Formula	Symmetry	Method	K0 [GPa]	observed
AlCu	P6/mmm	r2SCAN	116	-
Sr9Sb3N2	P-3m1	r2SCAN+rVV10	40	-
ZnCa₃Sr₄	P4/mmm	r2SCAN	16	-
L12 AlZr₃	-	LAK	92	-
Ga₂ZnAuSc₄	R3̄m	r2SCAN	92	-
AlPtRuSc	Pmmm	r2SCAN	184	-
CrSBr	Pmmn	r2SCAN+rVV10	33	bulk modulus = 17.1 GPa (with a fitted pressure derivative of 12.6, at room temperature, by x-ray diffraction under pressure, on a powder)
Zn₉Ni₃Sr	C2/m	r2SCAN	97	-
Cr₂FeSrO₈	C2/m	r2SCAN+U	70	-
Bi₃Ca₅	P6₃/mcm	r2SCAN+rVV10	37	-
AlCuHf	P6̄m2	HSE06	126	-
ZnRuGe₄	I4/mcm	r2SCAN	118	-
TaNbBi2	Pmm2	PET-MAD-S 1.6 (machine-learned potential)	124	-
MnCaSi₂O₆	C2/c	r2SCAN+U	107	bulk modulus = 97.3 GPa (single crystal, high-pressure single-crystal X-ray diffraction)
AlGaRu₄Sc₂	P4/mmm	r2SCAN	181	-
TiTaSi	P6̄2m	PET-OMat-S (machine-learned potential)	173	-
AgPd₇P₂	I4/mmm	r2SCAN	164	-
Ga₄V₂Er	I4/mmm	r2SCAN	104	-
In₂Pd₂Y	P2₁/m	r2SCAN	97	-
ZrHfCN	R3m	r2SCAN	255	-
GaFe₂Si	Pm3̄m	r2SCAN	237	-
Ga₅Co₂Hf	I4/mmm	r2SCAN	132	-
Be₅SiP₂	I4̄m2	r2SCAN+rVV10	97	-
Ni₄NbZr₄P₄	I4/m	r2SCAN	187	-
La3Ga2	C2/c	r2SCAN	49	-
Y₆SiTe₃Se₂	C2/m	r2SCAN+rVV10	72	-
Bi₈Ag₇CsF₃₂	I4/mmm	PBEsol	74	-
Zn₅Mo	Immm	r2SCAN	127	-
Be₂₃Fe₄B₄	R3̄m	r2SCAN	168	-
Pd₂CaGeSi	I4mm	MACE-MPA-0 (machine-learned potential)	88	-
CuNiFe₂	Pmmm	r2SCAN	180	-
IrSc₃O₆	R3̄	SevenNet-l3i5 (machine-learned potential)	179	-